Li2CaYPd2PbBi (P-4m2) | r2SCAN+rVV10 | shear modulus 34 GPa | Young's modulus (Y) 88 GPa
La8RuSn2 (C2/m) | r2SCAN | unscreened Drude plasma energy 2.29 eV | minimum Drude plasma frequency over polarization directions 1.85 eV | ħω of the lowest plasmon 11.19 eV | Q_LSP (−ε′/ε″) at 633 nm 0.03 | solar absorptance αs (opaque) 41 % | light transmittance τv of a 10 nm layer 22 %
CoPt(101)/SrMg2Bi2(0001) interface | r2SCAN+rVV10 (remark: this method failed a lab check: work of separation) | work of separation (WoS) 1.83 J m-2
pyrite-type OsS2 (Pa-3) | r2SCAN+D3 | a-axis lattice constant 5.617 angstrom; vs lab value: a = 5.62 Å
Ca2Pd6Sb (C2/m) | r2SCAN | worst-axis resistivity scaling figure of merit ρ0 × λ 20.5 ×10⁻¹⁶ Ω m²
Rb2MnSe3 (Cmcm) | r2SCAN+rVV10 | atomic volume 30.3 Å^3/atom
MnGaAm3S7 (P63) | r2SCAN | average Bader volume of Mn 10.4 Å³ | average Bader volume of Ga 11.7 Å³ | average Bader volume of Am 20.2 Å³ | average Bader volume of S 25.8 Å³
VIr3(111)/NbSb2(10-1) interface | r2SCAN+rVV10 | work of separation (WoS) 2.54 J m-2 | shortest film–substrate distance 2.54 angstrom | work function difference (film minus the substrate) 0.56 eV
Mn2AuS4 (Fd-3m) | r2SCAN | bare plasma frequency ωpl 1.88 eV | root mean square (RMS) electron velocity on the Fermi surface 2.44 ×10⁵ m/s | ρ0λ product 38.6 ×10⁻¹⁶ Ω m² | current spin polarisation P 100 %
NiSi3P4(100)/CsAuCl3(001) interface | r2SCAN+rVV10 | work of separation (WoS) 0.143 J m-2 | shortest film–substrate distance 3.24 angstrom | interface dipole potential step ΔV 0.448 eV
La2GeI2 (R-3m) | r2SCAN+rVV10 | F_vib including zero-point energy at 50 K 17 meV per atom | F_vib including zero-point energy at 100 K 9 meV per atom | F_vib including zero-point energy at 200 K -20 meV per atom | F_vib including zero-point energy at 298 K -62 meV per atom | F_vib including zero-point energy at 600 K -235 meV per atom | F_vib including zero-point energy at 1000 K -524 meV per atom
Fr5ReO6 (C2/m) | r2SCAN | atomic volume 23.5 Å^3/atom
Sn3SSe3Te2 (P3m1), in the unit cell of Zr3SSe3Te2 | rVV10 (remark: without LO-TO splitting) | highest Γ-point phonon frequency 278 1/cm
Li2CrV(PO4)2(OH)2 (P-1) | r2SCAN+U | hole mass 17° off the a-axis 5.2 m0 | hole mass 5° off [101] 9.6 m0 | hole effective mass along b* 48 m0
GdSbTe3 (R3m) | r2SCAN+rVV10 | calculated band-gap energy 0.92 eV
MgTi2Pd3 (P4/mmm) | HSE06 | lowest ω_opt(Γ) (< 0 if imaginary) 69.14 1/cm
SrCaSeS (R3m), (10-17) surface, ending in half a plane of Se over Ca, from the bulk band edges | r2SCAN+rVV10 | valence band maximum below the vacuum level 5.29 eV
SrNi2Sn2 (P4/nmm), (101) facet, terminated by a half-occupied layer of Sr, with NiSn beneath | r2SCAN | work function Φ 2.76 eV
Pd2In3 (P-3m1), neutral Pd vacancy (VPd), in the palladium-rich limit | r2SCAN | E_f (unrelaxed) 1.60 eV | ΔM_tot 0.0 μB
vacancy-ordered double perovskite rubidium hexachlorotitanate(IV) (Fm-3m) | r2SCAN+rVV10 | incompressibility 19 GPa
Ta2Hf2Ru (I4/mmm) | PBEsol | lowest ω_opt(Γ) (< 0 if imaginary) 80.70 1/cm | basal-plane resistivity due to electron-phonon scattering at room temperature 37.52 μΩ cm | phonon contribution to the c-axis resistivity at room temperature 134.0 μΩ cm | dimensionless electron–phonon coupling λel-ph 1.050 | electronic mean free path ℓ at room temperature 1.998 nm
EuBiW2O9 (Pnma) | r2SCAN | average Bader volume of Eu 14.8 Å³ | average Bader volume of Bi 20.2 Å³ | average Bader volume of W 9.7 Å³ | average Bader volume of O 14.3 Å³
Y2GeSb (Cmcm) | r2SCAN+rVV10 | atomic volume 26.1 Å^3/atom
Pt4S3Se5 (P3m1), (0001) biaxial strain, ε = +1% | LDA | average DOS within approximately ±0.4 eV of the Fermi level 0.246 states/eV per atom